Simulation summary

Within r²SCAN+rVV10, orthorhombic SiH₂Br₂ (Fdd2, No. 43) is found to have a me* (DOS) of 1.1 m₀, an effective density of states at the conduction band edge at 300 K of 2.7e+19 cm^-3, an energy distance from the lowest conduction band to the next of 0.15 eV, an effective mass of holes of 2.9 m₀, a density of states effective mass of holes of 4.2 m₀ and an effective density of states in the valence band at 300 K of 2.2e+20 cm^-3.

β1-Mg₃In was studied in phonons alone in r²SCAN, at 300 K, where its r2SCAN electron mean free path at 300 K, including any spin-orbit correction equals 12.6 nm and its ρph(300 K) from r2SCAN with any SOC correction equals 10.50 μΩ-cm.

Within r2SCAN meta-GGA, orthorhombic La₃Ag₂Al₉ (Immm, No. 71) is found to have a per-atom electron population of the occupied Al(3p) states of 2.2 and a centroid of the occupied Al 3p PDOS (EF = 0) of -2.94 eV.

Within r2SCAN meta-GGA, BeZnGe2As4 (I-4) is found to have a magnetic moment of 0.00 Bohr magnetons per atom.

Within r2SCAN meta-GGA, Y2Ru2In3 (C2/m) is found to have a plasma energy of 3.28 eV, a root mean square (RMS) electron velocity on the Fermi surface of 3.99 ×10⁵ m/s, a ρ·λ of 19.7 ×10⁻¹⁶ Ω m², a lowest free-carrier plasma energy of 2.84 eV, a highest plasma frequency ωp in any direction of 3.69 eV and a product of resistivity and electron mean free path along the most favourable axis of 16.5 ×10⁻¹⁶ Ω m².

Within r2SCAN meta-GGA, trigonal Nb₆C₅ (P3₁12, No. 151) is found to have a V/N of 12.2 A^3/atom. In the lab, Nb6C5 (C2/m) shows a volume of 12.00 Å³/atom (diffraction).

monoclinic K₂UTeO₇ (P2₁/c, No. 14) was studied in r2SCAN meta-GGA, where its main component Vzz of the EFG tensor at U equals 66.4 ×10²¹ V/m², its η of the EFG at U equals 0.49, its main component Vzz of the EFG tensor at Te equals -3.95 ×10²¹ V/m² and its η of the EFG at Te equals 0.28.

Within r2SCAN meta-GGA, the (11-20) facet of trigonal LiNiGa (P-3m1, No. 164) (without spin polarization) is found to have a surface energy of 1.24 J/m2.